Calculated properties

r2SCAN+U run on IrNi2CuO6 (R3) finished: d ln M/d ln V = 0.60, bulk modulus (K) = 185 GPa
DFT-r2SCAN run on Ti4PTe5 (C2/m) finished: DOS(EF) (with SOC) = 0.44 per eV per atom
PET-OMat-S (machine-learned potential) run on Al2WV3C2 (P3m1) finished: single-crystal elastic constant C44 = 132.2 GPa, ν_VRH = 0.216, aggregate compressional wave velocity VP = 6.948 km/s, S-wave velocity of the polycrystalline material = 4.179 km/s, elastic Debye temperature θD = 594.4 K
DFT-HSE06 run on KMnCl2F (P4/mmm) finished: calculated E_gap = 5.47 eV
DFT-HSE06 run on Ag4CaP2 (Cmmm), +0.8% biaxial strain parallel to (001) finished: softest optical mode frequency at q = 0 (negative if unstable) = 65.15 1/cm
DFT-r2SCAN run on Fe2P-type Pd2Ge, dilute P solute (remark: it replaces Ge; with a chemical potential of -1.15 eV for the replaced atom) finished: solution energy E_sol (elemental solute reference) = -1.32 eV
r2SCAN+rVV10 run on orthorhombic Nb2C (100)/face-centered cubic Au (111) interface finished: work of separation (WoS) = 3.27 J/m^2, shortest interatomic distance across the interface = 2.20 Å, ΔΦ (film relative to the substrate) = -1.84 eV
r2SCAN+rVV10 run on Bi2Pd2Eu (P4/nmm) finished: unsigned on-site spin magnetic moment (Eu, w/ SOC) = 6.85 μB
r2SCAN+rVV10 run on CuBi2AgSe4 (Pmn2_1) finished: energy separation ΔE to the next valence band = 0.11 eV
DFT-r2SCAN run on Ho3DyLi4S8 (R-3m) finished: mh* (ab plane) = 2.2 m_e, hole effective mass along the c axis = 0.45 m_e
DFT-r2SCAN run on V2MnTeO7 (P-1) finished: max. atomic moment = 3.97 μB, μ_0M_s = 0.57 T, magnetic energy difference ΔE = E_other − EFM (lowest-energy other order) = 1 meV per magnetic atom
r2SCAN+rVV10 run on SrAg2Se2 (P-3m1) finished: electron band mass = 0.15 m_e
r2SCAN+rVV10 run on Pm-3m TiTc(111) on I4/mmm Ba4Sb2O(001) (remark: this method failed a lab check: work of separation) finished: work of separation (WoS) = 1.54 J/m^2
DFT-r2SCAN run on CaZn4Ge3 (P4/mmm) finished: bare plasma frequency ωpl = 3.10 eV, root-mean-square Fermi velocity = 6.43 ×10⁵ m/s, product of electrical resistivity ρ and carrier mean free path λ = 35.7 ×10⁻¹⁶ Ω m², minimum unscreened plasma frequency = 2.83 eV, ħω_p (max) = 3.23 eV, figure of merit ρλ along the optimal transport axis = 35.1 ×10⁻¹⁶ Ω m²
DFT-r2SCAN run on AuAg4Pd (C2/m) finished: ΔEf = -0.09 eV atom⁻¹
DFT-r2SCAN run on Zn2MoO7Se (P2_1) finished: atomic volume = 13.9 Å^3/atom; vs experiment: volume 13.87 Å³/atom (293 K, diffraction)